Compound  Symmetry  System  Functional  Remark  Result  observed
Ti3NSe  Cmcm  -  r²SCAN  -  ε1 at 633 nm -2.3; absorptive part ε2 of the complex permittivity for 633 nm light 22  -
ZrCr2Al20 intermetallic  Fd-3m  -  r²SCAN  -  average formation energy E_f for a vacancy set 0.45 eV  -
MgSiF6  Fm-3m  -  r²SCAN  -  energy above the hull (EAH) 9 meV atom⁻¹; E_coh per atom 5.06 eV atom⁻¹; ρ 2.82 g/cc  -
BaPtIn4 intermetallic  Cmcm  -  r²SCAN  -  average atomic basin volume of barium from Bader analysis 26.6 Å^3; average atomic basin volume of platinum from Bader analysis 26.3 Å^3; average atomic basin volume of indium from Bader analysis 25.7 Å^3  -
ZnAs (zinc arsenide)  Pbca  gap: HSE06, wavelength: 589, thickness: 500  an independent-particle absorption spectrum (r2SCAN, shifted to HSE06's gap)  -  calculated offset of the absorption edge above Eg 0.50 eV; n at 589 nm 4.71; refractive-index anisotropy at 589 nm 0.753  -
Li4Ba3Sn8 intermetallic  C2/m  -  r²SCAN  -  C11 67.1 GPa; C12 12.0 GPa; C13 13.7 GPa; C22 74.3 GPa; C23 20.4 GPa; C33 64.0 GPa  -
BaCuInF7  P21/c  -  r2SCAN+U  the magnetic order is undecided  highest magnetic moment on any atom 0.81 μ_B; μ0M 0.08 T; min(E_non-FM) − EFM 0.0 meV per magnetic atom  -
HfZrBi intermetallic  I4mm  (100) surface, thickness t = 11.2 Å  HSEsol+SOC  -  D(E) averaged from about 0.2 eV below to about 0.2 eV above EF 0.674 states/eV per atom  -
CTAS (Ca3Al3TaSi2O14)  -  for T = 300 K  r²SCAN  -  phonon frequency below which 50% of the heat is carried for a grain size of 100 nm 132 cm⁻¹; phonon frequency below which 90% of the heat is carried for a grain size of 100 nm 488 cm⁻¹  -
Pu2VCl8 (plutonium vanadium chloride)  C2/m  -  r2SCAN+U+rVV10  -  magnitude of the Pu spin magnetic moment with spin-orbit coupling 4.52 μ_B; magnitude of the V spin magnetic moment with spin-orbit coupling 2.49 μ_B; total ms (with SOC) 12.68 μB per formula unit  -
NiS  Fm-3m  -  r2SCAN+rVV10  -  highest magnetic moment on any atom 1.22 μ_B; μ0M 0.00 T; magnitude of the spin polarisation P at the Fermi energy 0.00 %  NiS (B8, P63/mmc): ordered moment 1.5 μB (for Ni, 0 K)
Be4B (beryllium boride)  P4/nmm  -  HSE06+D3  -  isotropic modulus of rigidity 177 GPa; isotropic modulus of elasticity E 382 GPa; isotropic transverse contraction ratio 0.0798; C11 424 GPa; C12 -20.7 GPa; C13 51.2 GPa  shear modulus 135 GPa (ceramic, contains BeO and BeB2 impurities, some porosity), Poisson's ratio 0.094 (ceramic, 1.5% voids)
SnRuGe (tin ruthenium germanide)  F-43m  -  PET-OMat-S (machine-learned potential)  -  aggregate compressional wave velocity VP 4.292 km s⁻¹; vt (polycrystal) 1.860 km s⁻¹; Debye temperature (elastic) 231.1 K  -
Cs3KCr2O8  P-3m1  -  r2SCAN shifted to the HSE06 gap  -  refractive index extrapolated to infinite wavelength 1.82; high-frequency dielectric constant ε∞ 3.30; n at 589 nm 1.87; long-wavelength Δn 0.027; refractive-index anisotropy at 589 nm 0.029; Abbe's number 23  -
Rb2CeAcS4 (rubidium cerium actinium sulfide)  P2/m  -  r2SCAN+rVV10  -  cell volume per atom 31.1 Å^3/atom  -
a-B0.5Ga0.5O1.29N0.14 on InGaP2  -  -  r²SCAN  a learned potential made the glass; this method failed its lab check  volumetric mass density of the gate dielectric 3.235 g/cc; ε_inf (insulator) 2.683  -
Ru2Ni intermetallic  P-3m1  -  PBEsol  -  formation energy from the elements 0.15 eV atom⁻¹  -
Ca6Au2N (calcium gold nitride)  P2_1/c  -  r²SCAN  -  intraband plasma frequency 2.48 eV; rms Fermi velocity ⟨v_F²⟩^(1/2) 3.88 ×10⁵ m/s; bulk resistivity × electron mean free path 33.4 ×10⁻¹⁶ Ω m²; lowest plasma frequency ωp 2.28 eV; ħω_p (max) 2.58 eV; ρλ product along the best axis 31.1 ×10⁻¹⁶ Ω m²  -
C10H9N3OS  P-1  -  r2SCAN+rVV10  -  C11 29.7 GPa; C12 10.6 GPa; C13 9.4 GPa; C22 11.9 GPa; C23 5.9 GPa; C33 28.0 GPa  -
Ba2AuSn2 intermetallic  C2/m  -  r²SCAN  -  imaginary part of the dielectric constant due to interband transitions at 0.5 eV 14; imaginary part of the dielectric constant due to interband transitions at 0.75 eV 16; imaginary part of the dielectric constant due to interband transitions at 1 eV 16; imaginary part of the dielectric constant due to interband transitions at 1.25 eV 14; imaginary part of the dielectric constant due to interband transitions at 1.5 eV 14; imaginary part of the dielectric constant due to interband transitions at 2 eV 15  -
rhodochrosite (MnCO3)  -  ε = +2% along [0001], all other strain components zero  PBEsol  doubtful  harmonic average of the effective mass of holes over crystal directions 3.280 m0  -
delafossite AgAlO2  R-3m  -1.6% axial strain in the [1-100] direction  MACE-MPA-0 (machine-learned potential)  -  cell volume per atom 11.4 Å^3/atom  unstrained AgAlO2 (P63/mmc): volume 11.09 Å³/atom (diffraction)
La8Zn2Ge (lanthanum zinc germanide)  C2/m  -  r²SCAN  -  average atomic basin volume of lanthanum from Bader analysis 30.2 Å^3; average atomic basin volume of zinc from Bader analysis 31.5 Å^3; average atomic basin volume of germanium from Bader analysis 35.3 Å^3  -
ordered Ca2Mg0.5Cd0.5PAs  Cm  -  HSE06  doubtful: it includes the strain energy of another functional's geometry  formation energy from the elements -1.10 eV atom⁻¹  -
Li2SnSe3 (lithium tin selenide)  C2/m  -  r²SCAN  -  formation energy from the elements -0.93 eV atom⁻¹  -
LiY2MnS5 (lithium yttrium manganese sulfide)  Cmc2_1  -  r²SCAN  -  magnetic moment per atom 0.00 μB/atom  -
La2Zr2O7 (lanthanum zirconium oxide)  C2/m  aluminum substitutional on zirconium  r2SCAN with HSE06 band edges  further charges may be stable  zero-phonon line (ZPL) for electron capture at q = 0 4.53 eV  -
ScRu2SiC  Cmcm  -  r²SCAN  -  distance between the nearest ruthenium and carbon atoms 1.84 angstrom; distance between the nearest ruthenium and silicon atoms 2.41 angstrom; distance between the nearest scandium and carbon atoms 2.56 angstrom  -
Ti2MnRh2CuGa2  P-4m2  -  r²SCAN  -  ρ (I ∥ a) at room temperature 23 micro-ohm cm; c-axis resistivity at room temperature 30 micro-ohm cm  -
corundum-type In2O3  R-3c  at 600 K  r²SCAN  -  phonon frequency below which 50% of the heat is carried for a grain size of 100 nm 87 cm⁻¹; phonon frequency below which 90% of the heat is carried for a grain size of 100 nm 203 cm⁻¹  -
Heusler MnCo2Si  -  under biaxial strain of +2.4% in the (001) plane  PBEsol  -  D(E) averaged from about 0.2 eV below to about 0.2 eV above EF 0.312 states/eV per atom; ⟨vF⟩ 5.009 10⁵ m/s; spin polarisation in the vicinity of the Fermi level 96.76 %; maximum local spin moment 2.867 μ_B; strain energy 12.39 meV atom⁻¹; half-trace of the in-plane stress tensor (compression negative) 7.525 GPa  unstrained MnCo2Si (L21, Fm-3m): ordered moment 3.6 μB (for Mn)
Bi4MgO8 (bismuth magnesium oxide)  P-1  -  GW (G0W0@r2SCAN)  -  calculated band gap 1.92 eV  -